Computed values

* cubic Fe₃Ge (Pm3̄m), uniaxially strained by -3% along [111]: r2SCAN+SOC near-Fermi-level density of states (DOS, window half-width ≈ 0.2 eV) 0.397 states/eV per atom, maximum local spin moment 2.681 μ_B, maximum on-site orbital magnetic moment (absolute value) 0.051 μ_B; vs experimental value: unstrained Fe3Ge (Pm-3m): ordered moment = 2.2 μB (for Fe, magnetization and Mossbauer spectroscopy)
* rhombohedral TiVCN (R3m): DFT (PBEsol) near-Fermi-level density of states (DOS, window half-width ≈ 0.2 eV) 0.409 states/eV per atom, average Fermi velocity 4.414 10⁵ m/s
* beta-Sn, uniaxially strained by +1.5% along [100]: DFT (PBEsol) near-Fermi-level density of states (DOS, window half-width ≈ 0.2 eV) 0.470 states/eV per atom, average Fermi velocity 12.79 10⁵ m/s, E_strained − E_unstrained 0.519 meV/atom, longitudinal stress in uniaxial tension (+) or compression (−) 0.498 GPa
* tetragonal Mo₂W₅Nb (I4/mmm): WC near-Fermi-level density of states (DOS, window half-width ≈ 0.2 eV) 0.500 states/eV per atom
* monoclinic In₂SnAu (Pm): N12 near-Fermi-level density of states (DOS, window half-width ≈ 0.2 eV) 0.350 states/eV per atom, average Fermi velocity 9.107 10⁵ m/s
* tetragonal MoNb₂Hf (P4/mmm): DFT (PBEsol) near-Fermi-level density of states (DOS, window half-width ≈ 0.2 eV) 1.197 states/eV per atom, average Fermi velocity 4.267 10⁵ m/s, modulus of rigidity (Hill average) 52.14 GPa, Young's modulus E in the Hill approximation 141.9 GPa, elastic stiffness constant C11 292.0 GPa, elastic stiffness constant C12 114.2 GPa
* hexagonal IrTiGe(112̄0) surface (P6̄m2), d_slab = 4.2 Å: HSEsol near-Fermi-level density of states (DOS, window half-width ≈ 0.2 eV) 0.696 states/eV per atom
* Ti2WAl2 (C2/m), -1.2% biaxial strain in the (001) plane: r2SCAN meta-GGA near-Fermi-level density of states (DOS, window half-width ≈ 0.2 eV) 0.621 states/eV per atom, E_strained − E_unstrained 4.401 meV/atom, mean in-plane stress σ∥ (positive = tensile) -3.874 GPa
* trigonal MoW₄Ta(112̄0) surface (P3̄m1), d_slab = 11.2 Å: WC near-Fermi-level density of states (DOS, window half-width ≈ 0.2 eV) 0.618 states/eV per atom
* Ni2CuAl (I4/mmm), +1% biaxial strain in the (001) plane: DFT-LDA near-Fermi-level density of states (DOS, window half-width ≈ 0.2 eV) 0.303 states/eV per atom, average Fermi velocity 7.128 10⁵ m/s, E_strained − E_unstrained 0.864 meV/atom, mean in-plane stress σ∥ (positive = tensile) 1.426 GPa
* orthorhombic WTi₂Ge₂Si₄ (C222): BLYP near-Fermi-level density of states (DOS, window half-width ≈ 0.2 eV) 0.293 states/eV per atom
* cubic Ir₂AlHf (Fm3̄m): OFR2 near-Fermi-level density of states (DOS, window half-width ≈ 0.2 eV) 0.885 states/eV per atom, average Fermi velocity 3.301 10⁵ m/s
* DyInCu3Au (R3m): DFT (PBEsol) (remark: doubtful) near-Fermi-level density of states (DOS, window half-width ≈ 0.2 eV) 1.330 states/eV per atom
* hexagonal Ni₂B₃ (P6₃/mmc): DFT (PBEsol) near-Fermi-level density of states (DOS, window half-width ≈ 0.2 eV) 0.399 states/eV per atom, modulus of rigidity (Hill average) 96.46 GPa, Young's modulus E in the Hill approximation 256.4 GPa, elastic stiffness constant C11 304.4 GPa, elastic stiffness constant C12 205.2 GPa, elastic stiffness constant C13 198.6 GPa
* Y5Te (P4/mmm), (110) surface, 10.7 Å film: HSE06 hybrid DFT near-Fermi-level density of states (DOS, window half-width ≈ 0.2 eV) 1.100 states/eV per atom
* B19 PtMo, [100] axis strained by +1%, remaining dimensions unchanged: WC near-Fermi-level density of states (DOS, window half-width ≈ 0.2 eV) 0.751 states/eV per atom, average Fermi velocity 3.683 10⁵ m/s